Within PBEsol, AlB2N3 (space group I-4m2) (under biaxial strain of -1% in the (100) plane) is found to have a lowest optical phonon at the zone centre (negative if imaginary) of 331.0 cm⁻¹, a mean lattice thermal conductivity at 300 K of 207.6 W/(m K), a lattice thermal conductivity across the c axis at 300 K of 240.5 W/(m K) and a mean lattice thermal conductivity at 300 K with a single isotope of each element of 222.0 W/(m K).
L12 Ni3Si (-0.8% [111] uniaxial strain) was studied in PET-MAD-S 1.6 (machine-learned potential), where its lowest optical phonon at the zone centre (negative if imaginary) equals 209.1 cm⁻¹.
Within PBEsol, alpha-Mg (+1.5% biaxial strain parallel to (0001), zero out-of-plane strain) is found to have a lowest optical phonon at the zone centre (negative if imaginary) of 127.1 cm⁻¹, a resistivity from phonons at 300 K (in the basal plane) of 4.284 μΩ cm, a resistivity from phonons at 300 K (along c) of 3.819 μΩ cm, an electron-phonon coupling constant λ of 0.263 and an electrons' mean free path at 300 K of 24.34 nm. When unstrained Mg (P63/mmc) is measured, the resistivity is 3.77 μΩ cm (single crystal, along c, 291 K) and the electron–phonon coupling constant is 0.35 (empirical, from tunnelling, Tc and specific heat). When unstrained Mg (hcp, P63/mmc) is measured, the resistivity is 4.5 μΩ cm (in the basal plane, 293 K).
AlB2-type MoB2 (pressurized to 10 GPa) was studied in PBE, where its lowest optical phonon at the zone centre (negative if imaginary) equals 306.6 cm⁻¹.
CaMg2P2 (space group P-3m1) was studied in PET-OMat-S (machine-learned potential), where its lowest optical phonon at the zone centre (negative if imaginary) equals 158.2 cm⁻¹, its mean lattice thermal conductivity at 300 K equals 6.618 W/(m K), its lattice thermal conductivity across the c axis at 300 K equals 6.868 W/(m K), its lattice thermal conductivity along the c axis at 300 K equals 6.119 W/(m K) and its mean lattice thermal conductivity at 300 K with a single isotope of each element equals 6.763 W/(m K).
Within r2SCAN, antifluorite Mg2Si (-2.25% biaxial strain parallel to (001), zero out-of-plane strain) is found to have a lowest optical phonon at the zone centre (negative if imaginary) of 268.1 cm⁻¹.
WMoGe (space group I-4m2) was studied in PBEsol, where its lowest optical phonon at the zone centre (negative if imaginary) equals -111.5 cm⁻¹.
Within SevenNet-l3i5 (machine-learned potential), BaZr3O6 (space group R32) (remark: doubtful: it relaxed to a cell whose proportions differ from the given one's by over 8%) is found to have a lowest optical phonon at the zone centre (negative if imaginary) of -178.2 cm⁻¹.
Ga2AlN3 (space group P3m1) (+2% biaxial strain in the (0001) plane) was studied in PBEsol, where its lowest optical phonon at the zone centre (negative if imaginary) equals 125.3 cm⁻¹, its mean lattice thermal conductivity at 300 K equals 102.6 W/(m K), its lattice thermal conductivity across the c axis at 300 K equals 114.9 W/(m K), its lattice thermal conductivity along the c axis at 300 K equals 78.01 W/(m K) and its mean lattice thermal conductivity at 300 K with a single isotope of each element equals 111.6 W/(m K).
MnFeAuAl (space group F-43m) was studied in PBEsol, where its lowest optical phonon at the zone centre (negative if imaginary) equals 168.5 cm⁻¹.
trigonal Te (space group P3121) (+0.5% biaxial strain in the (0001) plane) was studied in PBEsol, where its lowest optical phonon at the zone centre (negative if imaginary) equals 82.67 cm⁻¹.
Within PBEsol, RbSnAs (space group P6_3mc) is found to have a lowest optical phonon at the zone centre (negative if imaginary) of 35.46 cm⁻¹, a mean lattice thermal conductivity at 300 K of 1.974 W/(m K), a lattice thermal conductivity across the c axis at 300 K of 2.184 W/(m K), a lattice thermal conductivity along the c axis at 300 K of 1.555 W/(m K) and a mean lattice thermal conductivity at 300 K with a single isotope of each element of 1.992 W/(m K).
rhombohedral perovskite KNbO3 (under biaxial strain of -1.5% in the (0001) plane) was studied in PBEsol, where its lowest optical phonon at the zone centre (negative if imaginary) equals 174.9 cm⁻¹, its mean lattice thermal conductivity at 300 K equals 8.806 W/(m K), its lattice thermal conductivity across the c axis at 300 K equals 8.762 W/(m K), its lattice thermal conductivity along the c axis at 300 K equals 8.893 W/(m K) and its mean lattice thermal conductivity at 300 K with a single isotope of each element equals 8.857 W/(m K). In the lab, unstrained KNbO3 (orthorhombic, Amm2) shows a thermal conductivity of 4 W/(m K).
γ-TiAl (space group P4/mmm) (-1.5% biaxial strain in the (001) plane) was studied in r2SCAN, where its lowest optical phonon at the zone centre (negative if imaginary) equals 276.0 cm⁻¹.
L12 LaPd3 (space group Pm-3m) was studied in AM05, where its lowest optical phonon at the zone centre (negative if imaginary) equals 104.2 cm⁻¹.
HfZrCN (space group P4/mmm) was studied in PBE, where its lowest optical phonon at the zone centre (negative if imaginary) equals 180.7 cm⁻¹.
Within PBEsol, wurtzite GaP is found to have a lowest optical phonon at the zone centre (negative if imaginary) of 74.13 cm⁻¹.
WSi3C4 (space group P3m1) was studied in PBEsol, where its lowest optical phonon at the zone centre (negative if imaginary) equals 95.23 cm⁻¹.
NbZr2CN2 (space group I4mm) was studied in MACE-MPA-0 (machine-learned potential), where its lowest optical phonon at the zone centre (negative if imaginary) equals 110.5 cm⁻¹.
TaAlN2 (space group P3m1) was studied in MACE-MPA-0 (machine-learned potential), where its lowest optical phonon at the zone centre (negative if imaginary) equals 158.7 cm⁻¹.
Within PBEsol, GaBP2 (space group P-4m2) (at 3 GPa) is found to have a lowest optical phonon at the zone centre (negative if imaginary) of 159.1 cm⁻¹, a mean lattice thermal conductivity at 300 K of 86.23 W/(m K), a lattice thermal conductivity across the c axis at 300 K of 95.98 W/(m K), a lattice thermal conductivity along the c axis at 300 K of 66.73 W/(m K) and a mean lattice thermal conductivity at 300 K with a single isotope of each element of 95.00 W/(m K).
Within PBE+D3, monoclinic InSe is found to have a lowest optical phonon at the zone centre (negative if imaginary) of 50.17 cm⁻¹.
Within PBEsol, cubic BAs (space group F-43m) (+3% biaxial strain in the (001) plane) is found to have a lowest optical phonon at the zone centre (negative if imaginary) of 661.4 cm⁻¹, a mean lattice thermal conductivity at 300 K of 1037 W/(m K), a lattice thermal conductivity across the c axis at 300 K of 1055 W/(m K), a lattice thermal conductivity along the c axis at 300 K of 1002 W/(m K) and a mean lattice thermal conductivity at 300 K with a single isotope of each element of 1176 W/(m K). Experiment gives unstrained BAs (F-43m) a thermal conductivity of 2400 W/(m K) (295 K, nanosecond TDTR with no transducer). Experiment gives unstrained BAs (cubic, F-43m) a thermal conductivity of 1300 W/(m K). Experiment gives unstrained BAs (zincblende, F-43m) a thermal conductivity of 1160 W/(m K) (single crystal, 298 K, natural boron, highest of many spots, time-domain thermoreflectance).
Within PET-OMAD-S (machine-learned potential), MoSiAs (space group P4/nmm) is found to have a lowest optical phonon at the zone centre (negative if imaginary) of 122.1 cm⁻¹.
Cd2Bi2O7 (space group C2/m) was studied in PET-MAD-S 1.6 (machine-learned potential), where its lowest optical phonon at the zone centre (negative if imaginary) equals -71.67 cm⁻¹.
Within PET-OMat-S (machine-learned potential), layered LiRhO2 (space group R-3m) (+1.6% uniaxial strain along [11-20], other dimensions held) is found to have a lowest optical phonon at the zone centre (negative if imaginary) of 105.3 cm⁻¹.
Within PBEsol, β-SrCN2 (space group R-3m) is found to have a lowest optical phonon at the zone centre (negative if imaginary) of 202.9 cm⁻¹.
Within PBEsol, TaMoC2 (space group P-3m1) (same cell size and shape as TaNbC2) is found to have a lowest optical phonon at the zone centre (negative if imaginary) of 132.2 cm⁻¹.
NaCl (under biaxial strain of -0.75% in the (001) plane) was studied in optB88-vdW, where its lowest optical phonon at the zone centre (negative if imaginary) equals 172.1 cm⁻¹.
BeCu2S2 (space group I4/mmm) was studied in PBEsol, where its lowest optical phonon at the zone centre (negative if imaginary) equals -332.0 cm⁻¹.
Within PBEsol, Ba2BiTaO6 (space group R-3) is found to have a lowest optical phonon at the zone centre (negative if imaginary) of 20.46 cm⁻¹.
Within PBEsol, tetragonal TlInSe2 (space group I4/mcm) is found to have a lowest optical phonon at the zone centre (negative if imaginary) of 18.59 cm⁻¹.